ordered Mg0.25Zn0.75Se0.75Te0.25 in P3m1
functional: TPSSh
calculated smallest direct gap: 1.386 eV

cubic perovskite PbSnO3
functional: evGW0@r²SCAN
calculated smallest direct gap: 4.035 eV
50th-percentile optical transition energy: 7.730 eV
observed: PbSnO3 (Fd-3m): band gap = 2.8 eV (powder, UV-vis diffuse reflectance)

β-Ga2O3 in C2/m, +1% equibiaxial strain in (001)
functional: B3PW91
calculated smallest direct gap: 4.274 eV
observed: unstrained Ga2O3 (β, C2/m): smallest direct gap = 4.9 eV (ARPES)

ScAgSe2 in P2_12_12_1
functional: HISS
calculated smallest direct gap: 2.110 eV

SbGa2Al3As6 in P3m1
functional: HISS
calculated smallest direct gap: 0.830 eV

Zn2SeTe in P3m1
functional: HISS+SOC
calculated smallest direct gap: 1.512 eV
directional harmonic mean hole mass ⟨1/mh*⟩⁻¹: 0.284 m₀
observed: ZnSe0.5Te0.5 (alloy, F-43m): band gap = 2.12 eV

AuInO2 in P63/mmc
functional: HSE
calculated smallest direct gap: 2.455 eV

ordered Ga0.4Sc0.6N in C2/m, +2% equibiaxial strain in (010)
functional: MS1
calculated smallest direct gap: 2.064 eV

ordered Rb0.5Cs0.25K0.25AgS in C2/m
functional: evGW0@r²SCAN
calculated smallest direct gap: 1.269 eV

ordered KCuS0.5Te0.5 in Amm2
functional: MGGAC
calculated smallest direct gap: 1.880 eV

LiSrAs in P-6m2, lattice parameters set to LiSrP values
functional: CAM-B3LYP
calculated smallest direct gap: 4.317 eV

C8H6Te2 in P2_1/c, P = 2 GPa
functional: PBEsol+D3(BJ)
calculated smallest direct gap: 1.750 eV

AuGeAs in R3m, lattice parameters set to AuSiAs values
functional: GGA-PBEsol
calculated smallest direct gap: 1.550 eV

Zn4InGaO7 in P6_3/mmc, +2% axial strain in the [1-100] direction
functional: HSE
calculated smallest direct gap: 2.744 eV

C4F6 in R-3m
functional: HSE06+D3
calculated smallest direct gap: 7.713 eV

CaSc2ZrO6 in R3, +1.2% shear deformation between [11-20] and [0001]
functional: HLE17
calculated smallest direct gap: 4.656 eV

Cs2AlCl5 in I4mm
functional: DD-r²SCANH
calculated smallest direct gap: 7.867 eV

Sr2ZnNAs in P21/m, (100) surface, 13.0 Å film
functional: HSE12s
calculated smallest direct gap: 1.027 eV

AuGaSe2 in P42/m
functional: r²SCAN
calculated smallest direct gap: 2.991 eV

In5Cl3I2 in C2/m
functional: HSE
calculated smallest direct gap: 1.975 eV

InBiSi2O7 in C2
functional: GW (G0W0 from r²SCAN)
calculated smallest direct gap: 5.332 eV
50th-percentile optical transition energy: 11.19 eV

NaLiGeTeO6 in R3, -2% biaxial strain in the (0001) plane
functional: HSE
calculated smallest direct gap: 5.706 eV
ΔE vs. the undeformed cell: 11.21 meV per atom
mean biaxial stress (tension positive): -7.463 GPa

hexagonal ZnSe, -2.25% axial strain along [1-100] at fixed cross-section
functional: r²SCAN
calculated smallest direct gap: 1.925 eV
observed: unstrained ZnSe (wurtzite, P63mc): band gap = 2.83 eV

Mg3Ga2O6 in R3m, -2.4% equibiaxial strain in (0001)
functional: evGW0@r²SCAN
calculated smallest direct gap: 5.304 eV